Calculated properties

## AgTeO4 (space group P21/c)
r2SCAN results
largest spin moment within a sphere: 0.37 μB
best other order less best altermagnet: -1.3 meV per magnetic atom

## PuGe3 (space group Pm-3m)
r2SCAN results
largest spin moment within a sphere: 4.86 μB

## BiCrTeO6 (space group P-31c)
r2SCAN+U results
largest spin moment within a sphere: 2.42 μB

## Rb2CeMnO4 (space group P2/m)
r2SCAN+U results
largest spin moment within a sphere: 4.31 μB

## Co2MoGa (space group P4/mmm)
r2SCAN results
largest spin moment within a sphere: 1.31 μB

## RaMnF4 (space group Cmc21)
r2SCAN+U results
largest spin moment within a sphere: 4.20 μB
best other order less best altermagnet: -8.7 meV per magnetic atom

## Cu2SnF8 (space group C2/m)
r2SCAN+U results
largest spin moment within a sphere: 0.81 μB

## Cr2AsTe6 (space group P-31m)
r2SCAN+rVV10 results
largest spin moment within a sphere: 3.08 μB

## Ag2FeGeS4 (space group I-42m)
r2SCAN results
largest spin moment within a sphere: 3.26 μB

## Sc2Fe3Si5 (space group P4/mnc)
r2SCAN results
largest spin moment within a sphere: 0.43 μB
mean spin splitting in the top 1 eV of filled states: 0.018 eV
mean spin splitting in the bottom 1 eV of empty states: 0.022 eV
largest spin polarisation of a current: 6 %
best other order less best altermagnet: 0.6 meV per magnetic atom

## CsSrFeF6 (space group Imma)
r2SCAN+U results
largest spin moment within a sphere: 4.06 μB
mean spin splitting in the top 1 eV of filled states: 0.013 eV
mean spin splitting in the bottom 1 eV of empty states: 0.005 eV
best other order less best altermagnet: 0.5 meV per magnetic atom

## Li3GdAs2 (space group P-3m1)
r2SCAN results
largest spin moment within a sphere: 7.03 μB

## Ca3GdSb3 (space group Cc)
r2SCAN+rVV10 results
largest spin moment within a sphere: 7.07 μB
mean spin splitting in the top 1 eV of filled states: 0.016 eV
mean spin splitting in the bottom 1 eV of empty states: 0.021 eV
best other order less best altermagnet: 0.3 meV per magnetic atom

## BiNiIO6 (space group P-31c)
r2SCAN results
largest spin moment within a sphere: 1.64 μB

## Ti5Co4Ir (space group P4/mmm)
r2SCAN results
largest spin moment within a sphere: 1.51 μB

## Hf6FeBi2 (space group P-62m)
r2SCAN results
largest spin moment within a sphere: 1.73 μB

## CsGdSiS4 (space group P212121)
r2SCAN+rVV10 results
largest spin moment within a sphere: 6.98 μB
mean spin splitting in the top 1 eV of filled states: 0.006 eV
mean spin splitting in the bottom 1 eV of empty states: 0.003 eV
best other order less best altermagnet: 0.0 meV per magnetic atom

## MnAgAuGa (space group P-4m2)
r2SCAN results
largest spin moment within a sphere: 4.17 μB

## Ti5VRh4 (space group P4/mmm)
r2SCAN results
largest spin moment within a sphere: 1.32 μB

## K2PaNpS4 (space group P2/m)
r2SCAN+rVV10 results
largest spin moment within a sphere: 3.73 μB

## CrSnF4 (space group C2/c)
r2SCAN+U results
largest spin moment within a sphere: 3.12 μB
best other order less best altermagnet: -3.5 meV per magnetic atom

## Yb2Ru2O7 (space group Fd-3m)
r2SCAN results
largest spin moment within a sphere: 1.23 μB
mean spin splitting in the top 1 eV of filled states: 0.052 eV
mean spin splitting in the bottom 1 eV of empty states: 0.051 eV
largest spin polarisation of a current: 25 %
experimental value: ordered moment 2.03 μB (for Yb, at 1.4 K, by neutron diffraction, on a powder)

## WMoFeB2 (space group Imm2)
r2SCAN results
largest spin moment within a sphere: 1.72 μB

## CaBe2Ge2-type ThCo2P2
r2SCAN results
largest spin moment within a sphere: 0.91 μB

## MnPd5Zn2 (space group I4/mmm)
r2SCAN results
largest spin moment within a sphere: 4.27 μB

## SrZnFe(PO4)2 (space group P-1)
r2SCAN+U results
largest spin moment within a sphere: 3.42 μB

## Ca3FeN3 (space group P63/m)
r2SCAN results
largest spin moment within a sphere: 1.90 μB

## MnRhCuZn (space group I-4m2)
r2SCAN results
largest spin moment within a sphere: 3.83 μB

## Gd4N2S3 (space group C2/m)
r2SCAN results
largest spin moment within a sphere: 6.84 μB

## CaFeB4 (space group Cmmm)
r2SCAN results
largest spin moment within a sphere: 1.27 μB

## NbCrGa (space group Amm2)
r2SCAN results
largest spin moment within a sphere: 2.40 μB
best other order less best altermagnet: -104 meV per magnetic atom

## MgCrB14 (space group Imma)
r2SCAN results
largest spin moment within a sphere: 2.47 μB
mean spin splitting in the top 1 eV of filled states: 0.228 eV
mean spin splitting in the bottom 1 eV of empty states: 0.20 eV
best other order less best altermagnet: 28 meV per magnetic atom